At the PET-OMAD-S (machine-learned potential) level, Zr_Hf in HfMoGe (P31m) (1 out of 9) shows a substitution energy of -0.13 eV.
According to r²SCAN+rVV10, Cs2CuI2Cl4 (I4/mmm) has a field gradient Vzz (Cl) of 13.4 ×10²¹ V/m², a field gradient's asymmetry (Cl) of 0.28, a quadrupole coupling size (Cl) of 26.5 MHz and a highest NQR line (Cl) of 13.4 MHz.
According to r²SCAN, Ca4Cd3ZnHf8O24 (Pmc21) has a magnetic moment of 0.00 μB/atom.
At the r²SCAN+rVV10 level, CsPbF3 (Amm2) shows a density of 6.06 g/cm³, an energy above competing phases of 16 meV/atom and a cohesive energy of 4.04 eV/atom. Experiment gives CsPbF3 (Pm-3m) a density of 6 g/cm³.
According to r²SCAN+rVV10, TlCaBr3 (Cmcm) has an electron effective mass of 0.51 m_e.
At the r²SCAN level, fluorite-type CoSi2 (Fm-3m) shows a formation energy of -0.40 eV/atom. In the lab, it shows a formation enthalpy of -102.9 kJ/mol.
At the r²SCAN with HSE06 band edges level, Mg_Y in Y4N2S3 (Pnnm) (4g site at (0.21, 0.44, 0)) (remark: further charges may be stable) shows a unpaired electrons (charge +2) of 1, a unpaired electrons (charge +1) of 0.00 and a unpaired electrons (charge -1) of 0.00.
According to HSE12s, Li2RhGa (F-43m) (+2.4% biaxial strain in the (001) plane) has a volume of 13.2 Å³/atom. Experiment gives unstrained Li2RhGa (F-43m) a volume of 13.72 Å³/atom (diffraction).
According to r²SCAN+rVV10, Rb4K3LiBr8 (R-3m) has an energy above hull of 40 meV/atom, a cohesive energy of 3.14 eV/atom and a density of 3.22 g/cm³.
According to r²SCAN, the (100) surface of TaW5Mo (Fmm2) (7.9 Å film) has a work function of 4.17 eV.
According to r²SCAN, Sr3Rh3Si2 (Pnma) has a plasma frequency of 2.39 eV, a rms Fermi velocity of 3.06 ×10⁵ m/s, a resistivity times mean free path of 28.9 ×10⁻¹⁶ Ω m², a lowest plasma frequency of 1.45 eV, a highest plasma frequency of 3.48 eV and a resistivity times mean free path along best axis of 14.7 ×10⁻¹⁶ Ω m².
At the r²SCAN+rVV10 level, BiInTe2 (R3m) shows a formation energy of -0.24 eV/atom.